Computed values

| crystal | symmetry | case | theory | remark | result | measured |
|---|---|---|---|---|---|---|
| Fe50Sn50 glass | - | - | r²SCAN | a learned potential made the glass; the alloy has partly unmixed | c_v (harmonic, 100 K) 0.203 J/(g K); c_v (harmonic, 150 K) 0.241 J/(g K); c_v (harmonic, 200 K) 0.259 J/(g K); c_v (harmonic, 250 K) 0.268 J/(g K); c_v (harmonic, 300 K) 0.273 J/(g K); c_v (harmonic, 400 K) 0.278 J/(g K) | - |
| Fe5Pd | Cmmm | - | r²SCAN | - | bare Drude plasma energy 6.54 eV; lowest bare plasma energy over all polarisations 6.42 eV; Q_LSP (−ε′/ε″) at 633 nm 0.32; solar absorptivity of the opaque material 35 %; visible transmittance T_vis at a film thickness of 10 nm 27 %; energy width ΔE of the hyperbolic window 0.00 eV | - |
| Sr3Cu2Ge3 | Cmcm | - | r²SCAN | - | CIELAB lightness L* 73; a* value -4; b* 4; CIELAB chroma C* 5 | - |
| orthorhombic Ba-Pd-In compound Ba2Pd3In5 | Ibam, #72 | - | r²SCAN | - | density of electronic states at ε_F 0.56 per eV per atom | - |
| tetragonal In2AgSbTe2 | I-4m2, #119 | - | r2SCAN+rVV10 | - | energy above the hull (EAH) 17 meV atom⁻¹; cohesive energy 2.99 eV per atom; crystallographic density D_x 5.84 g/cm^3; ΔE_f with SOC -0.272 eV per atom | - |
| tetragonal Pr-Cu-Al compound PrCu4Al8 | I4/mmm, #139 | - | r²SCAN | - | d_NN(Cu–Al) 2.56 Å; Al–Al nearest-neighbor distance 2.65 Å; d_NN(Pr–Al) 3.08 Å | - |
| ZnAlPSe | R3m | C on P's site, in the growth that favours it most | r2SCAN with HSE06 band edges | - | defect formation energy at the valence band maximum (q = 0) 2.64 eV; defect formation energy at the valence band maximum (q = -1) 2.73 eV | - |
| tetragonal Hf-Ni-Ga compound HfNi12Ga3 | P4/mmm, #123 | - | r²SCAN | - | average volume per atom 11.4 Å3/atom | - |
| R-3 Mo3Te4(10-11) on P-3m1 TiSe2(0001) | - | - | r2SCAN+rVV10 | - | W_sep 0.30 J m-2; shortest film–substrate distance 3.30 Å; ΔΦ (film relative to the substrate) -0.44 eV | - |
| trigonal rubidium sodium neptunium chloride RbNaNpCl6 | P-31c, #163 | - | r2SCAN+rVV10 | - | electron DOS effective mass 23 mₑ; conduction-band effective DOS at 300 K 2.8e+21 cm^-3; spacing of the two lowest conduction bands in the spin channel of the CBM 0.00 eV; energy separation to the opposite-spin conduction band minimum 0.47 eV; DOS effective mass m*_DOS (holes) 21 mₑ; hole effective density of states (Nv) at 300 K 2.3e+21 cm^-3 | - |
| orthorhombic ordered Cd0.5Hg0.5S0.5Se0.5 | Ima2, #46 | biaxial ε_∥ = +2%, (001) plane | Stillinger-Weber (force field) | - | elastic strain energy 5.630 meV atom⁻¹; average in-plane normal stress (+ tensile, − compressive) 1.674 GPa | - |
| orthorhombic scandium tin tantalum oxide ScSn2TaO6 | Amm2, #38 | - | LDA | doubtful: it includes the strain energy of another functional's geometry | enthalpy of formation -2.70 eV per atom | - |
| monoclinic ZnCu2GeS2Se2 | C2, #5 | - | HSE | - | calculated band-gap energy 1.33 eV | ZnCu2GeS2Se2 (alloy, I-4): band gap = 1.69 eV (film, external quantum efficiency edge) |
| orthorhombic BrF5 (bromine pentafluoride) | Cmc21, #36 | - | r2SCAN+rVV10 shifted to the HSE06 gap | - | static index of refraction (electronic only) 1.64; high-frequency relative permittivity 2.67; n at 589 nm 1.66; long-wavelength birefringence 0.119; birefringence at 589 nm 0.125; Abbe number 35 | - |
| Fe2C | Pnnm | - | r²SCAN | - | magnetization 1.58 T; spin polarization at E_F -68 % | Fe2C (ε): saturation moment per atom = 1.15 μB |
| tetragonal La3PN5 | I4/mcm, #140 | - | r²SCAN | - | orbital-resolved DOS at E_F for La 5d (eV⁻¹ per La atom) 0.083; orbital-resolved DOS at E_F for La 4f (eV⁻¹ per La atom) 0.053; orbital-resolved DOS at E_F for P 3p (eV⁻¹ per P atom) 0.003; orbital-resolved DOS at E_F for N 2p (eV⁻¹ per N atom) 0.47 | - |
| tetragonal barium nickel palladium arsenide BaNiPdAs2 | I-4m2, #119 | - | r²SCAN | - | λ at the reflectance dip 560 nm; reflectance at the dip minimum 27 % | - |
| Al2O3(0001) (corundum structure) covered by CoAl(110) | - | - | r2SCAN+rVV10 | - | equilibrium interfacial distance d_0 1.98 Å | - |
| KLiS | P63/mmc | - | GGA-PBEsol | - | calculated band-gap energy 2.81 eV | - |
| tetragonal ordered TiFeCoIn0.5Ga0.5 | P-4m2, #115 | - | r²SCAN | - | number of electrons in occupied 5s states per In atom 1.2; band center ε_5s − E_F of occupied In states -6.84 eV; number of electrons in occupied 5p states per In atom 2.8; band center ε_5p − E_F of occupied In states -3.15 eV; number of electrons in occupied 4s states per Ga atom 1.2; band center ε_4s − E_F of occupied Ga states -7.35 eV | - |
| L12 Mn3Ge | - | biaxial ε_∥ = +1.6%, (111) plane | PBEsol+DMFT | - | largest persistent d-electron local moment in the paramagnet 2.995 Bohr magnetons; largest unscreened (instantaneous) d-shell local moment 3.304 Bohr magnetons | - |
| orthorhombic barium thulium oxide BaTm2O4 | Pnma, #62 | - | r²SCAN | - | crystallographic density D_x 8.59 g/cm^3; energy relative to the most stable decomposition products -11 meV atom⁻¹ | - |
| Rb2CuCl4 | Cmce | - | r2SCAN+rVV10 | - | elastic constant C44 15.8 GPa; elastic constant C55 4.5 GPa; elastic constant C66 4.5 GPa | - |
| orthorhombic CrO (chromium(II) oxide) | Cccm, #66 | - | HSE | - | calculated band-gap energy 2.84 eV | - |